With PBEsol, we obtain for Cs2PbSe2O8 (R-3m) a volume of 17.7 Å³ per atom.
With r2SCAN, we obtain for Al4CuMn3 (Pmmm) a volume of 13.5 Å³ per atom.
Calculations on CdSe3TeZn3 (Cm) with Stillinger-Weber (force field) yield a volume of 25.3 Å³ per atom.
With PET-MAD-S 1.6 (machine-learned potential), we obtain for Se3SnTeZn2 (Cm) a volume of 27.3 Å³ per atom.
Calculations on BaCaMo4O8 (Amm2) (uniaxial strain ε = +2.4% along [001]) with PBEsol yield a volume of 11.7 Å³ per atom.
Calculations on BaCu2O4Sr (P4/mmm) with r2SCAN yield a volume of 14.1 Å³ per atom.
With LDA, we obtain for HfNi6Sn (P4/mmm) a volume of 12.1 Å³ per atom.
Calculations on AlGaS2Te (Cc) with r2SCAN+D4 yield a volume of 25.4 Å³ per atom.
With r2SCAN, we obtain for ScZn2 (P63/mmc) a volume of 16.5 Å³ per atom.
With PBEsol, we obtain for Au7Ag2 (P-31m) a volume of 16.9 Å³ per atom.
Calculations on KN2Pa (R-3m) with r2SCAN yield a volume of 17.9 Å³ per atom.
Calculations on CuPS3 (C2/m) with r2SCAN+rVV10 yield a volume of 18.9 Å³ per atom.
With r2SCAN, we obtain for Ca3RhZn3 (C2/m) a volume of 23.4 Å³ per atom.
Calculations on AsIn5N2PSb (Cm) with r2SCAN yield a volume of 22.9 Å³ per atom.
With PBEsol, we obtain for AgCd2InSe2S2 (Fmm2) a volume of 25.9 Å³ per atom.
With rev-vdW-DF2, we obtain for GaMgPd6 (P4/mmm) a volume of 15.2 Å³ per atom.
Calculations on B2NP (P-4m2) (under biaxial strain of +2.4% in the (001) plane) with LAK yield a volume of 9.2 Å³ per atom.
Calculations on AgCl2 (I41/amd) with rev-vdW-DF2 yield a volume of 23.7 Å³ per atom.
With SevenNet-0 (machine-learned potential), we obtain for GeHfMo (Pnma) (under biaxial strain of +0.5% in the (010) plane) a volume of 17.4 Å³ per atom.
Calculations on CuMg17Zn11 (Cm) with r2SCAN yield a volume of 18.0 Å³ per atom.
With r2SCAN, we obtain for Au2CoSn6 (P21/c) a volume of 22.7 Å³ per atom.
When B2Lu (P6/mmm) is measured, the volume is 11.26 Å³/atom (diffraction). Calculations on AlB2-type B2Lu (P6/mmm) with SevenNet-0 (machine-learned potential) yield a volume of 11.3 Å³ per atom.
Calculations on AgNiF6 (R-3) with r2SCAN+U yield a volume of 12.3 Å³ per atom.
With r2SCAN, we obtain for Os7Si6U4 (I4/mmm) a volume of 16.9 Å³ per atom.